| Crystal | Symmetry | Case | experimental value | Theory | Result |
|---|---|---|---|---|---|
| wurtzite ZnTe | No. 186 | - | volume 27.59 Å³/atom (diffraction) | DFT (LDA) | volume 26.9 Å³ per atom |
| Ba2P2Se6 | P21/c | - | - | r²SCAN+rVV10 | static permittivity 9.4 |
| rhombohedral RbLuF4 | No. 166 | - | - | DFT (r2SCAN) | density 5.68 g/cm³; energy above competing phases 47 meV/atom; cohesive energy 5.34 eV/atom |
| orthorhombic SrCa2Hg | No. 63 | - | - | DFT (r2SCAN) | volume 38.1 Å³ per atom |
| tetragonal GaAl2P3 | No. 119 | +0.8% uniaxial strain along [001] | - | DFT-PBEsol | lowest optical phonon at the zone centre (negative if imaginary) 106.4 cm⁻¹; mean lattice thermal conductivity at 300 K 38.57 W/(m K); lattice thermal conductivity across the c axis at 300 K 42.98 W/(m K); mean lattice thermal conductivity at 300 K with a single isotope of each element 39.36 W/(m K) |
| tetragonal Cs2Bi2O5 | No. 123 | - | - | DFT (r2SCAN) | energy of formation -1.25 eV per atom |
| hexagonal GdNbB4 | No. 191 | - | - | DFT (r2SCAN) | largest atomic moment 7.00 μB; magnetisation 1.29 T; size of the spin polarisation at Fermi level 12 %; lead of parallel spins over the best other order 6 meV per magnetic atom |
| Li2AuP | P63/mmc | - | - | DFT (LDA) | depth of absorption at 30.4 nm by TDDFT 24.7 nm; depth of absorption at 58.4 nm by TDDFT 19.7 nm; reflectance at 30.4 nm by TDDFT 0.30 %; reflectance at 58.4 nm by TDDFT 5.2 %; depth of absorption at 30.4 nm over that at 58.4 nm 1.3 |
| monoclinic Sb4Te3Se3 | No. 8 | - | - | r²SCAN with spin-orbit coupling | valley splitting of the valence edge in r2SCAN 0.000 meV |
| monoclinic TiCl3 | No. 5 | - | TiCl3 (α, R-3): density 2.66 g/cm³ (293 K, pycnometry) | r²SCAN+U+rVV10 | density 2.75 g/cm³ |
| WMoO6 | Pmn21 | sheet, 2 layers | - | vdW-DF2 | cleavage energy 0.39 J/m² |
| LiNbO3-type LiOsO3 | No. 161 | - | - | DFT-PBEsol | volume 9.7 Å³ per atom |
| orthorhombic Y2MgNi2 | No. 65 | - | - | DFT-PBE | energy of formation -0.38 eV per atom |
| Ca2Tl5N | P-3m1 | wavelength: 633, thickness: 10 | - | r²SCAN+rVV10, from the optical spectrum | plasma energy of the free electrons 4.20 eV |
| Heusler TiNi2Ga | Fm-3m | - | - | DFT (r2SCAN) | density of states within about 0.2 eV of the Fermi level 0.785 states/eV per atom; mean Fermi velocity 3.033 10⁵ m/s |
| YNi2B2C | I4/mmm | - | - | DFT (r2SCAN) | density of states within about 0.2 eV of the Fermi level 0.459 states/eV per atom |